Simulation summary

Cu4Li2Pt [I4/mmm]
functional: r2SCAN
D(E) averaged from about 0.2 eV below to about 0.2 eV above EF: 0.257 states/eV per atom

ZnNiSi [Imma]
functional: r2SCAN
D(E) averaged from about 0.2 eV below to about 0.2 eV above EF: 0.456 states/eV per atom

BaSr2Zn [P4/mmm]
functional: r2SCAN+SOC
D(E) averaged from about 0.2 eV below to about 0.2 eV above EF: 1.097 states/eV per atom
mean magnitude of the group velocity on the Fermi surface: 3.203 10⁵ m/s

Y3Si2 [P4/mbm]
functional: BEEF-vdW
D(E) averaged from about 0.2 eV below to about 0.2 eV above EF: 0.843 states/eV per atom

Al4PdNiRu4 [Amm2], uniaxial strain ∥ [001]: -1.5%, transverse dimensions constant
functional: WC
D(E) averaged from about 0.2 eV below to about 0.2 eV above EF: 1.058 states/eV per atom

Hf3S2Te4 [P3m1]
functional: r2SCAN+rVV10
D(E) averaged from about 0.2 eV below to about 0.2 eV above EF: 0.150 states/eV per atom

InSe, (001) film, about 9 Å thick, with Ga for the outermost In
functional: r2SCAN
D(E) averaged from about 0.2 eV below to about 0.2 eV above EF: 0.385 states/eV per atom

Mn2Pd6Ag [C2/m]
functional: PBEsol
remark: not the ground state
D(E) averaged from about 0.2 eV below to about 0.2 eV above EF: 0.657 states/eV per atom
electron spin polarization in an energy window around EF: 2.42 %
Hill-averaged shear modulus GH: 59.42 GPa
isotropic Young's modulus in the Voigt–Reuss–Hill (VRH) scheme: 159.6 GPa
maximum local spin moment: 3.988 μB
Poisson's ratio (Voigt–Reuss–Hill average): 0.343

Nb4Al3 [I4/mmm]
functional: r2SCAN
D(E) averaged from about 0.2 eV below to about 0.2 eV above EF: 0.844 states/eV per atom

Ru2GdSi2 [I4/mmm]
functional: HISS
D(E) averaged from about 0.2 eV below to about 0.2 eV above EF: 0.348 states/eV per atom
electron spin polarization in an energy window around EF: -12.02 %
maximum local spin moment: 7.103 μB
experiment: ordered moment = 6.98 μB (tetragonal ThCr2Si2-type, for Gd, 5 K, neutron powder diffraction)

Cu5Rh [Cmmm]
functional: PBEsol
D(E) averaged from about 0.2 eV below to about 0.2 eV above EF: 0.483 states/eV per atom
Hill-averaged shear modulus GH: 57.93 GPa
isotropic Young's modulus in the Voigt–Reuss–Hill (VRH) scheme: 157.4 GPa
Poisson's ratio (Voigt–Reuss–Hill average): 0.359
polycrystalline longitudinal sound velocity: 5.154 km s⁻¹
shear sound speed (polycrystalline): 2.419 km s⁻¹

TiSe3 [Cmcm]
functional: vdW-DF3-opt1
D(E) averaged from about 0.2 eV below to about 0.2 eV above EF: 0.244 states/eV per atom

Rh5Al3 [Cmmm]
functional: PBEsol
D(E) averaged from about 0.2 eV below to about 0.2 eV above EF: 0.627 states/eV per atom

AlAuTi [P6_3/mmc], (10-10) plane strained biaxially by +0.75%
functional: HSE06
D(E) averaged from about 0.2 eV below to about 0.2 eV above EF: 0.574 states/eV per atom
elastic strain energy: 1.288 meV per atom
mean in-plane stress σ∥ (positive = tensile): 1.918 GPa

(010) TaNb2VO8 surface [Imm2], 6.8 Å thin film
functional: r2SCAN
remark: not the ground state
D(E) averaged from about 0.2 eV below to about 0.2 eV above EF: 0.109 states/eV per atom
electron spin polarization in an energy window around EF: -42.80 %
maximum local spin moment: 2.157 μB

CaHfNi2 [P4/mmm], (110) surface, 6.8 Å film
functional: r2SCAN
D(E) averaged from about 0.2 eV below to about 0.2 eV above EF: 0.637 states/eV per atom